Simulation summary

[r2SCAN] hexagonal Y4C2SeS (P-6m2): bulk elastic modulus = 107 GPa
[r2SCAN] orthorhombic Mg3RhIn (Cmcm): bulk elastic modulus = 70 GPa
[PET-OMat-S (machine-learned potential)] monoclinic SrPt2Zn3 (C2/m): bulk elastic modulus = 68 GPa
[r2SCAN] orthorhombic NaNiSbO4 (Imma): bulk elastic modulus = 119 GPa
[r2SCAN+rVV10] tetragonal potassium perrhenate (KReO4) (I41/a): bulk elastic modulus = 30 GPa; vs measured: bulk modulus 18 GPa
[PET-OMAD-S+D3(BJ) (machine-learned potential)] tetragonal Cd4SSe2Te (P-4m2): bulk elastic modulus = 55 GPa
[PBEsol] monoclinic Al2Ga3Sb2As3 (Cm): bulk elastic modulus = 62 GPa
[SevenNet-0 (machine-learned potential)] trigonal Hg5ZnSe2Te4 (P3m1): bulk elastic modulus = 36 GPa
[r2SCAN] B20 CoSi (P213): bulk elastic modulus = 247 GPa; vs measured: bulk modulus 207 GPa
[PBEsol] trigonal SrZrAu2Zn2 (P-3m1): bulk elastic modulus = 75 GPa
[PBEsol] tetragonal KSrTi2O6 (P4/mmm): bulk elastic modulus = 172 GPa
[r2SCAN] tetragonal BaMg2InGe (I4mm): bulk elastic modulus = 43 GPa
[r2SCAN+U] triclinic Fe5Nb(PO4)6 (P1): bulk elastic modulus = 136 GPa
[r2SCAN] cubic CoScTe (F-43m): bulk elastic modulus = 121 GPa
[r2SCAN] Sr2NF (R-3m): bulk elastic modulus = 61 GPa
[r2SCAN] tetragonal GdRuSi (P4/nmm): bulk elastic modulus = 100 GPa
[r2SCAN] monoclinic Sc2MgSn3 (C2/c): bulk elastic modulus = 66 GPa
[r2SCAN] cubic TiIn31P32 (P-43m): bulk elastic modulus = 69 GPa
[PET-OMat-S (machine-learned potential)] Zn5HgS2Te4 (P3m1): bulk elastic modulus = 45 GPa
[PBEsol] rhombohedral ordered Mg0.2Hg0.8Te (R3m): bulk elastic modulus = 41 GPa
[r2SCAN] HfH2S (R3m): bulk elastic modulus = 128 GPa
[r2SCAN] orthorhombic Ba2In2Si3O10S (Pca21): bulk elastic modulus = 90 GPa
[r2SCAN+U] orthorhombic Mn6O11F (Amm2): bulk elastic modulus = 222 GPa
[r2SCAN] cubic IrAsTe (P213): bulk elastic modulus = 152 GPa
[r2SCAN] Ca2Sc4As3O2 (I4/mmm): bulk elastic modulus = 91 GPa
[r2SCAN] tetragonal TiIrPt2 (P4/mmm): bulk elastic modulus = 282 GPa
[r2SCAN] cubic CaCo4As12 (Im-3): bulk elastic modulus = 116 GPa
[r2SCAN+U+rVV10] monoclinic Cs6Fe2O5 (C2/m): bulk elastic modulus = 34 GPa
[r2SCAN] monoclinic Zr2CO (C2/c): bulk elastic modulus = 212 GPa
[PBEsol] trigonal VTa4NbC6 (P3m1): bulk elastic modulus = 334 GPa
[r2SCAN] tetragonal ZrGeAs (P4/nmm): bulk elastic modulus = 118 GPa
[r2SCAN] hexagonal CoRhPd2 (P-6m2): bulk elastic modulus = 201 GPa